Compound; Symmetry; System; Functional; Remark; Result; measured
CdI2-type hafnium ditelluride; -; -0.8% uniaxial strain along [11-20]; r2SCAN+rVV10; -; "DOS near E_F (about ±0.2 eV) 0.177 states/eV per atom; avg. Fermi velocity v_F 3.872 10⁵ m/s"; -
amorphous Y37Hf33Zr30 oxide; -; -; r2SCAN+rVV10; a learned potential made the glass; specific mass 6.66 g cm⁻³; -
MgMnO3 ilmenite; -; -; AM05+SOC; not the ground state; "highest spin moment of any atom 2.759 Bohr magnetons; largest absolute orbital contribution to an atom's magnetic moment 0.020 Bohr magnetons"; ordered moment = 2.527 μB (for Mn, 3 K, powder neutron diffraction)
CuAuZn4; C2/m; -; r²SCAN; -; "modulus of rigidity 30.4 GPa; Young modulus 84.2 GPa; Poisson's coefficient ν 0.38; volumetric mass density 10.3 g cm⁻³; bulk modulus 122 GPa; universal anisotropy index (5G_V/G_R + K_V/K_R − 6) 5.6"; -
wurtzite ZnO; P63mc; Ag on Zn's site next to Mg on Zn's site; r²SCAN; -; lowest energy found at a separation of 4.56 Å relative to the nearest-neighbor pair (charge state -1) 0.01 eV; -
F7 Np1 Tl3; Cm, No. 8; -; r2SCAN+U; -; formation enthalpy -2.9 eV/atom; -
Pd1 Sb1 Sc1; P63mc, No. 186; -; r²SCAN; -; "ε_2^inter(0.5 eV) 6.9; ε_2^inter(0.75 eV) 18; ε_2^inter(1 eV) 17; ε_2^inter(1.25 eV) 13; ε_2^inter(1.5 eV) 14; ε_2^inter(2 eV) 16"; -
Sn1 Ti3; Pm-3n, No. 223; -; r²SCAN; -; "volumetric mass density 6.098 g cm⁻³; mean nearest-neighbour distance 2.691 Å; unit cell dimension a 5.228 Å; mean distance between the titanium site and the 14 closest atoms 3.038 Å"; Sn1 Ti3 (P63/mmc): density = 6 g/cm³
Hf3TiS2Se6; C2/m; -; r2SCAN+D3(BJ); -; formation enthalpy -1.6 eV/atom; -
In2 S2 Te1; Immm, No. 71; -; r²SCAN; -; formation enthalpy -0.5 eV/atom; -
Ca1 S2 Sn1; P21/m, No. 11; -; r2SCAN + SOC; The undoped crystal's own electrons and holes change the coefficient by 10 μV/K or more up to 10¹⁸ per cm³ at 900 K, and the second set's often at heavier doping and lower temperature too. Those values hang on the gap, and on giving electrons and holes the same relaxation time. r2SCAN usually makes a gap too narrow. HSE06 gives these bands a gap of 0.81 eV; "conductivity-to-relaxation-time ratio (undoped, most conductive direction, 300 K) 1.6e-05 ×10¹⁸ per Ω m s; conductivity-to-relaxation-time ratio (undoped, most conductive direction, 600 K) 0.015 ×10¹⁸ per Ω m s; conductivity-to-relaxation-time ratio (undoped, most conductive direction, 900 K) 0.19 ×10¹⁸ per Ω m s; second-highest principal conductivity over scattering time at 300 K without doping 1.4e-05 ×10¹⁸ per Ω m s; second-highest principal conductivity over scattering time at 600 K without doping 0.012 ×10¹⁸ per Ω m s; second-highest principal conductivity over scattering time at 900 K without doping 0.14 ×10¹⁸ per Ω m s"; -
La2 O5 Sr2; R-3m, No. 166; -; r²SCAN; -; total magnetic moment per atom 0.0 Bohr magnetons per atom; -